{"compound": "CdPb2O2At2", "space_group": "C2/m", "method": "r²SCAN with spin–orbit coupling", "valence spin splitting [meV]": 0.00, "valence spin splitting coefficient α [eV Å]": 0.00, "conduction spin splitting [meV]": 0.00, "conduction spin splitting coefficient α [eV Å]": 0.00}
{"compound": "orthorhombic ZnAs", "system": "As-site P (PAs), in the growth environment that most promotes this defect", "method": "r²SCAN with HSE06 band edges", "formation energy with Fermi level in mid gap [eV]": 0.15}
{"compound": "Ce2Pt8P", "space_group": "Amm2", "method": "DFT-r2SCAN", "electrons per atom (filled shells, P 3p)": 3.4, "band centre from the Fermi level (filled shells, P 3p) [eV]": -5.76}
{"compound": "Ni3TeO6", "space_group": "R-3", "method": "r²SCAN+U", "field gradient Vzz (Ni) [×10²¹ V/m²]": -2.23, "field gradient's asymmetry (Ni)": 0.92, "quadrupole coupling size (Ni) [MHz]": 8.72, "highest NQR line (Ni) [MHz]": 4.94}
{"compound": "Y8NSe3S4", "space_group": "R-3m", "method": "DFT-r2SCAN", "permittivity at 633 nm (ε1)": -4.3, "permittivity at 633 nm (ε2)": 6.0}
{"compound": "TlSmS2", "space_group": "R-3m", "method": "r²SCAN and r²SCAN+rVV10", "static dielectric constant": 21.9}
{"compound": "MgRh6Al5", "space_group": "Immm", "method": "DFT-r2SCAN", "interband ε2 (0.5 eV)": 15, "interband ε2 (0.75 eV)": 16, "interband ε2 (1 eV)": 22, "interband ε2 (1.25 eV)": 25, "interband ε2 (1.5 eV)": 22, "interband ε2 (2 eV)": 17}
{"compound": "BaV6O11", "space_group": "P6_3/mmc", "method": "DFT (LDA)", "spin moment of V [μB]": 1.00}
{"compound": "RbCdMnBr5", "space_group": "C2/c", "method": "r²SCAN+U+rVV10", "energy above hull [meV/atom]": 60, "density [g/cm³]": 4.12}
{"compound": "RbY(TeO3)2", "space_group": "Pnma", "measured": "volume = 17.90 Å³/atom (298 K, diffraction)", "method": "DFT-r2SCAN", "volume [Å³ per atom]": 18.2}
{"compound": "Tl2BiAsTe4", "space_group": "P2/m", "method": "r²SCAN+rVV10", "hole mass (at 16° from [101]) [m_e]": 0.18, "hole mass (across that direction) [m_e]": 0.17}
{"compound": "LiBa2GeH", "space_group": "P21/m", "method": "r²SCAN+rVV10 shifted to the HSE06 gap", "calculated onset above band gap [eV]": 0.16, "onset of direct absorption at 10 per μm [eV]": 1.21, "direct absorption at 589 nm [per μm]": 45, "efficiency of an ideal solar cell 0.5 μm thick by direct absorption [%]": 19.6}
{"compound": "Al2Si2P3Br3", "space_group": "P31m", "system": "sheet, 1L", "method": "HSE06+D3", "cleavage energy [J/m²]": 0.15}
{"compound": "Mg3PdGa", "space_group": "Pmmn", "method": "DFT-r2SCAN", "width of hyperbolic range [eV]": 0.00, "mean interband ε2 from 800 to 2500 nm": 27}
{"compound": "Ba2NiOsO6", "space_group": "P-3m1", "measured": "saturation moment per atom = 0.071 μB (powder, 5 K, SQUID isothermal magnetization)", "method": "r²SCAN+U", "magnetic moment [μB per atom]": 0.01}
{"compound": "HgIn2Te4", "space_group": "I-42m", "measured": "a = 6.186, c = 12.37 Å (defect stannite)", "method": "DFT (LDA)", "lattice constant a [Å]": 6.107, "lattice constant c [Å]": 12.384}